## Li2ZnGeO4 (Pc)
HSE06 results
calculated direct band gap: 5.10 eV
calculated Eg^SOC: 5.09 eV
calculated density: 4.12 g/cm^3
signed distance to the hull of all other phases (positive above): -36 meV/atom

## TlCeMo2O8 (P-3m1)
HSE06 results
calculated direct band gap: 2.98 eV

## RbHg(NO3)Br2 (P63/mmc)
HSE06 results
calculated direct band gap: 4.46 eV

## ScSbF6 (Pna21)
r2SCAN+rVV10 results
calculated direct band gap: 5.27 eV

## C7H7N13O7 (P-1)
r2SCAN+rVV10 results
calculated direct band gap: 2.45 eV

## C5H12N8O8 (I-4)
HSE06 results
calculated direct band gap: 5.32 eV
calculated Eg^SOC: 5.14 eV

## Cs3Sr(AsO4)2 (C2/m)
HSE06 results
calculated direct band gap: 2.20 eV

## BaSF (C2/m)
HSE06 results
calculated direct band gap: 3.68 eV
calculated Eg^SOC: 3.65 eV
experiment: band gap = 2.7 eV (optical reflectance)

## RaPdO3 (P63/mmc)
HSE06 results
calculated direct band gap: 3.35 eV
calculated Eg^SOC: 2.96 eV
calculated direct gap Eg,dir with spin-orbit coupling included: 3.21 eV

## Ba4RuO6 (R-3c)
HSE06 results
calculated direct band gap: 1.89 eV
calculated Eg^SOC: 1.81 eV

## NbNi3Se4 (P-43m)
HSE06 results
calculated direct band gap: 1.65 eV

## BaMgSnAs2 (Cmc21)
HSE06 results
calculated direct band gap: 1.56 eV
calculated Eg^SOC: 1.17 eV
calculated direct gap Eg,dir with spin-orbit coupling included: 1.51 eV

## K2CrO3(SO4) (P21/c)
HSE06 results
calculated direct band gap: 4.03 eV
calculated Eg^SOC: 4.03 eV

## CuBe2InTe4 (I-4)
HSE06 results
calculated direct band gap: 1.80 eV

## La2NiInO6 (P21/c)
r2SCAN+U results
calculated direct band gap: 0.83 eV

## CdMnCr4S8 (F-43m)
HSE06 results
calculated direct band gap: 2.06 eV

## RuIn3 (P42/mnm)
HSE06 results
calculated direct band gap: 1.10 eV

## K3NaU2S6 (C2/m)
HSE06 results
calculated direct band gap: 2.42 eV

## Ba4Bi2O (I4mm)
GW (G0W0 from r2SCAN) results
calculated direct band gap: 1.40 eV
Z_VBM: 0.76
quasiparticle residue at the bottom of the conduction band: 0.77
calculated Eg^SOC: 0.88 eV
calculated direct gap Eg,dir with spin-orbit coupling included: 0.88 eV

## KNaTa2O6 (Fm-3m)
HSE06 results
calculated direct band gap: 3.66 eV
calculated Eg^SOC: 3.53 eV

## Na2Ba6Mn2Ta2O17 (P-3m1)
HSE06 results
calculated direct band gap: 3.47 eV
calculated Eg^SOC: 3.35 eV

## cubic double perovskite Ba2MgWO6, at the r²SCAN equilibrium geometry
G0W0 from r2SCAN results
calculated direct band gap: 4.84 eV

## Li3CmSe3 (R-3)
HSE06 results
calculated direct band gap: 3.81 eV
calculated Eg^SOC: 3.06 eV

## Fr2AgGaCl6 (Fm-3m)
HSE06 results
calculated direct band gap: 2.34 eV
calculated Eg^SOC: 2.33 eV
calculated direct gap Eg,dir with spin-orbit coupling included: 2.33 eV

## Ba3IrO6 (Fm-3m)
HSE06 results
calculated direct band gap: 1.95 eV

## KSr2AcS4 (P2/m)
HSE06 results
calculated direct band gap: 2.69 eV
calculated Eg^SOC: 2.68 eV
calculated direct gap Eg,dir with spin-orbit coupling included: 2.68 eV

## Sr3Sc2MoO9 (C2/m)
HSE06 results
calculated direct band gap: 3.15 eV
calculated Eg^SOC: 3.14 eV

## Bi2Th2O6Se (I4/mmm)
HSE06 results
calculated direct band gap: 1.72 eV
calculated density: 9.73 g/cm^3
signed distance to the hull of all other phases (positive above): 22 meV/atom

## GaCrF5 (C2/c)
HSE06 results
calculated direct band gap: 3.66 eV

## CsHgNiCl6 (C2)
HSE06 results
calculated direct band gap: 0.84 eV

## Bi2ZrS5 (Cmcm)
HSE06 results
calculated direct band gap: 2.03 eV
calculated Eg^SOC: 1.38 eV
calculated direct gap Eg,dir with spin-orbit coupling included: 1.56 eV

## Na3U4O12 (R-3)
HSE06 results
calculated direct band gap: 2.91 eV